| Crystal | Space group | Case | Functional | Remark | Result | lab value |
|---|---|---|---|---|---|---|
| CuTaO3 | R-3c | - | r²SCAN+U+rVV10 | - | net spin moment 0.00 μ_B/atom | - |
| Ta2Ru5AlB2 | P4/mbm | - | r2SCAN meta-GGA | - | ε$_{1}$ at 633 nm 18; absorptive part ε$_{2}$ of the complex permittivity for 633 nm light 21 | - |
| monoclinic KTlIn$_{2}$ICl$_{3}$ | Pm | - | DFT-LDA | doubtful | directional harmonic mean hole mass ⟨1/m$_{h}$*⟩⁻¹ 0.844 m_e | - |
| monoclinic Mg$_{5}$CdS$_{6}$ | C2/m | Gd dopant on a Cd site | HSE06 hybrid DFT | further charges may be stable; 4f levels left out | charge-state transition level (0/1+) referenced to the VBM 3.05 eV; charge-state transition level (0/1+) under the CBM 0.02 eV | - |
| monoclinic Sr$_{2}$La$_{6}$Cu$_{7}$FeO$_{20}$ | Pm | - | r²SCAN+U | - | volume 12.5 Å³ per atom | - |
| rhombohedral Mg$_{2}$Hg$_{5}$Te$_{7}$ | R3m | - | r2SCAN meta-GGA | without LO-TO splitting | highest Γ-point phonon frequency 266 cm⁻¹ | - |
| PuCdSb2 | P4/nmm | - | r²SCAN+rVV10 | - | plasma frequency 1.91 eV; Fermi velocity v$_{F}$ (rms) 2.37 ×10⁵ m/s; ρλ 41.5 ×10⁻¹⁶ Ω m²; lowest plasma frequency ω$_{p}$ 0.52 eV; largest principal plasma frequency 2.31 eV; resistivity × MFP along the best axis 28.8 ×10⁻¹⁶ Ω m² | - |
| monoclinic Zn(H$_{2}$PO$_{4}$)$_{2}$·2H$_{2}$O | P2$_{1}$/c | - | r²SCAN+rVV10 | - | Zn-projected mean phonon frequency 160 cm⁻¹; H-projected mean phonon frequency 1641 cm⁻¹; P-projected mean phonon frequency 634 cm⁻¹; O-projected mean phonon frequency 493 cm⁻¹ | - |
| cubic ZnBe$_{3}$Se$_{4}$ | P$\bar{4}$3m | Li dopant on a Be site, in the growth regime where the defect forms most readily | r²SCAN with HSE06 band edges | - | midgap formation energy -0.34 eV | - |
| tetragonal Ge$_{2}$SiO$_{6}$ | P4$_{2}$/mnm | temperature: 300, grain: 20 | r2SCAN meta-GGA | - | lattice thermal conductivity κ$_{L}$ in the c direction at room temperature from the phonon BTE with the r2SCAN functional 42.00 W/(m K) | - |
| trigonal BaTiS$_{3}$ | P3m1 | - | r2SCAN meta-GGA | - | volume 23.7 Å³ per atom | BaTiS3 (P63/mmc): volume 22.92 Å³/atom (diffraction) |
| K3GdV2O8 | P21/m | - | HSE06 hybrid DFT | - | theoretical bandgap energy 5.23 eV | - |